Simulation summary

HSE06 run on AuGaO2 (R-3m), (01-12) surface, ending in O over AuGa, from the bulk band edges finished: VBM depth below vacuum = 5.40 eV
HSE06 run on (110) HgMg3Se4 surface (P-43m, #215), terminated by Mg2Se2 over MgHgSe2, from the bulk band edges finished: VBM depth below vacuum = 6.51 eV
r2SCAN+U run on ZrVO4 (I41/a), (101) surface, ending in ZrO over O, from the bulk band edges finished: VBM depth below vacuum = 4.00 eV
r2SCAN run on (21-1) Na2CuV2O4F6·2H2O surface (P21/c, #14), terminated by O2F2 over OFH, from the bulk band edges finished: VBM depth below vacuum = 6.71 eV
r2SCAN+D4 run on (001) lithia surface (P42/mnm, #136), 10.7 Å thick film finished: VBM depth below vacuum = 5.04 eV
r2SCAN run on (0001) hexagonal barium monoaluminate surface (P63, #173), terminated by Ba3O3 over BaO, from the bulk band edges finished: VBM depth below vacuum = 4.97 eV
r2SCAN+D3(BJ) run on zirconium(IV) sulfide (R-3m, #166), freestanding sheet, 2 ML finished: VBM depth below vacuum = 6.77 eV; vs expt.: ZrS2 (P-3m1): surface ionisation energy 6.9 eV (single crystal, (001) face, photoemission threshold)
r2SCAN run on (100) Bi2OS2 surface (Cmc21, #36), terminated by Bi2OS2 over Bi2OS2, from the bulk band edges finished: VBM depth below vacuum = 4.99 eV
r2SCAN+rVV10 run on (1-11) C24H28B2CaN16O2 surface (P-1, #2), terminated by H (out of CH2) over CN (out of C2H2N), H, C2H2N, CH2 (out of C2H2N), H, C2N, H, CH (out of CH2) and HO, from the bulk band edges finished: VBM depth below vacuum = 6.62 eV
r2SCAN run on ZnAl2GeN4 (I-42m), (110) surface, ending in ZnGeN2 over N, from the bulk band edges finished: VBM depth below vacuum = 6.45 eV
r2SCAN run on Sr2BN2I (P21/m), (210) surface, ending in 2 N over SrN2, from the bulk band edges finished: VBM depth below vacuum = 4.46 eV
r2SCAN run on Ti3SnO8 (P2), (100) surface, ending in 2 O over TiSn, from the bulk band edges finished: VBM depth below vacuum = 8.22 eV
HSE06 run on (10-10) Mn2Na14O9 surface (P-3, #147), terminated by Na over NaO, from the bulk band edges finished: VBM depth below vacuum = 3.24 eV
r2SCAN+U run on (110) F4FeMg surface (Cmmm, #65), terminated by F over Fe, from the bulk band edges finished: VBM depth below vacuum = 6.70 eV
optB88-vdW run on (111) At6Cs2Po surface (Fm-3m, #225), 6.9 Å thick film finished: VBM depth below vacuum = 5.67 eV
r2SCAN+rVV10 run on (331) AsAuBaSr surface (F-43m, #216), terminated by a half-occupied layer of Au over Sr, from the bulk band edges finished: VBM depth below vacuum = 3.35 eV